First-principles data

Formula	Symmetry	System	Method	Remark	Result	experimental value
AuNaSe2	P21/c	-	rMS-RPBEl	doubtful: it includes the strain energy of another functional's geometry	heat of formation -0.50 eV per atom	-
As2CaO8Zr	C2/m	-	r²SCAN	-	elastic constant C11 74.7 GPa; elastic constant C12 49.2 GPa; elastic constant C13 29.4 GPa; elastic constant C22 197 GPa; elastic constant C23 50.5 GPa; elastic constant C33 98.9 GPa	-
ordered Sn0.25Si0.25Ge0.5	P3m1	-	PET-OMat-S (machine-learned potential)	-	frequency of the lowest Γ-point optical mode (negative values denote imaginary frequencies) 32.85 cm^-1	-
C3H12B5NO10	P-1	-	r²SCAN+rVV10	-	mean C Bader volume 9.9 Å^3; mean H Bader volume 3.8 Å^3; mean B Bader volume 1.5 Å^3; mean O Bader volume 17.0 Å^3; mean N Bader volume 12.7 Å^3	-
V6MnFe	P4/mmm	-	r²SCAN	-	intraband plasma frequency 5.26 eV; √⟨v_F²⟩ 4.18 ×10⁵ m/s; product of electrical resistivity ρ and carrier mean free path λ 7.91 ×10⁻¹⁶ Ω m²; smallest intraband plasma frequency 5.20 eV; maximum plasma frequency 5.37 eV; ρ × λ (best axis) 7.91 ×10⁻¹⁶ Ω m²	-
Bi3Ca7N2	I4/mmm	-	r²SCAN+rVV10	-	real part of the dielectric constant at a wavelength of 633 nm 6.7; Im(ε) at 633 nm 0.49	-
MgCd2Zn2O5	Cc	-	HSE06	-	theoretical bandgap 1.95 eV	-
PtCu	Pm-3m	-	mBEEF	-	cell volume per atom 13.0 Å^3/atom	-
Al4NiZn	I4/mcm	spin-orbit: if heavy	r²SCAN with the coupling to phonons	-	electronic heat capacity coefficient calculated with r2SCAN, after any correction for spin-orbit interaction 6.29 mJ/(mol K²)	-
N8Sc5Zr3	R-3m	element: N	r²SCAN, harmonic	-	lowest zone-centre optical mode frequency calculated with r2SCAN (negative if imaginary) 176 cm^-1; ω_max(Γ) (r2SCAN, no LO-TO splitting) 607 cm^-1; softest cell-doubling zone-boundary phonon in r2SCAN (imaginary frequencies given as negative) 130 cm^-1; frequency of the most unstable phonon mode from r2SCAN (negative, or 0 if all modes are stable) 0 cm^-1; highest lattice vibrational frequency from the r2SCAN meta-GGA 607 cm^-1; mode-averaged phonon frequency ω_avg from the r2SCAN meta-GGA 368 cm^-1	-
Co5O28P8	P-1	-	r²SCAN+U	-	nearest-neighbour P–O distance 1.48 Å; nearest-neighbour Co–O distance 1.82 Å	-
B21H18K	C2	-	r²SCAN	-	cell volume per atom 9.4 Å^3/atom	volume 9.38 Å³/atom (diffraction)
ordered ZnSe0.875S0.125	F-43m	-	r²SCAN	-	wavenumber of the highest-lying longitudinal polar phonon 290 cm^-1	-
Pr2CrO6	C2/c	-	r²SCAN	4f levels left out	E_above_hull 0.0 meV per atom; ρ_calc 5.73 g cm⁻³	-
Ta2TiW3	Amm2	-	PET-MAD-S 1.6 (machine-learned potential)	without LO-TO splitting	highest phonon wavenumber at q = 0 (without LO–TO splitting) 230 cm^-1	-
K3VMo3O13·2H2O	C2/m	-	HSE06	-	theoretical bandgap 4.46 eV	-
wadeite-type O9Rb2Si3Ti	-	-	r²SCAN	-	nearest-neighbour Si–O distance 1.60 Å; nearest-neighbour Ti–O distance 1.95 Å; nearest-neighbour Rb–O distance 2.94 Å	-
O14RhSi2Sr8	C2	-	r²SCAN	-	average net Bader charge per Sr atom 1.61 e; average net Bader charge per Rh atom 1.50 e; average net Bader charge per Si atom 3.28 e; average net Bader charge per O atom -1.49 e	-
Ba3Ga3N5	C2/c	compare: mixture	PBEsol	-	V0 (PBEsol) 17.01 Å^3/atom; energy of formation ΔEf (GGA-PBEsol) -0.633 eV per atom	volume 17.38 Å³/atom (293 K, diffraction)
ordered Zr0.5Ti0.5Co	Fm-3m	-	r²SCAN	-	4d-projected electron count per Zr site in the occupied bands 3.3; EF-referenced center of mass of the occupied Zr 4d partial DOS -2.59 eV; 3d-projected electron count per Ti site in the occupied bands 2.8; EF-referenced center of mass of the occupied Ti 3d partial DOS -2.13 eV; 3d-projected electron count per Co site in the occupied bands 7.8; EF-referenced center of mass of the occupied Co 3d partial DOS -2.54 eV	-
chalcopyrite CuGaS2	I-42d	-1.5% biaxial strain in the (001) plane	PET-MAD-S 1.6 (machine-learned potential)	without LO-TO splitting	highest phonon wavenumber at q = 0 (without LO–TO splitting) 353 cm^-1	unstrained CuGaS2 (chalcopyrite, I-42d): highest zone-centre phonon 372 cm⁻¹ (Raman spectroscopy)
AgCuLuZn3	Amm2	-	PBEsol+D3(BJ)	-	theoretical bandgap 0.00 eV	-
Br4Cl2NaTeTl	C2	in the KNaTeBr4Cl2 lattice	r²SCAN	-	theoretical bandgap 2.27 eV	-
C2InMgZr4	P-6m2	Zn at the In position, site fraction 1/4	PBEsol	-	substitution energy 0.98 eV	-
CO2-III	Cmce	+1.5% (010) biaxial strain	PBEsol+D3	doubtful: the cell isn't fully relaxed	theoretical minimum direct energy gap 7.199 eV	-
BeHSbSr	P3m1	-	HSE06	-	frequency of the lowest Γ-point optical mode (negative values denote imaginary frequencies) 121.7 cm^-1	-
C2Pa2Rh	I4/mmm	-	r²SCAN	-	imaginary part of the interband dielectric function at 0.5 eV 17; imaginary part of the interband dielectric function at 0.75 eV 20; imaginary part of the interband dielectric function at 1 eV 19; imaginary part of the interband dielectric function at 1.25 eV 18; imaginary part of the interband dielectric function at 1.5 eV 17; imaginary part of the interband dielectric function at 2 eV 19	-
SSe2Zr	P21/m	(001) surface plane, terminated by 2 Se over Zr	r²SCAN+rVV10	-	Se surface-atom displacement along the outward normal, referenced to the slab center 0.01 Å	-
Zr3NbMg2C2	P3m1	P3m1 order with 17% unlike pairs	PBEsol	-	cell volume per atom 17.8 Å^3/atom	-
CdPbSe2	P63mc	ε_[11-20] = -1.5%, uniaxial	LDA	-	cell volume per atom 28.7 Å^3/atom	-
half-Heusler AuScSn	F-43m	-	AM05	-	cell volume per atom 22.0 Å^3/atom	volume 22.04 Å³/atom (diffraction)
B2CoMo2	Immm	-0.5% (001) biaxial strain	PBEsol	without LO-TO splitting	highest phonon wavenumber at q = 0 (without LO–TO splitting) 652 cm^-1	-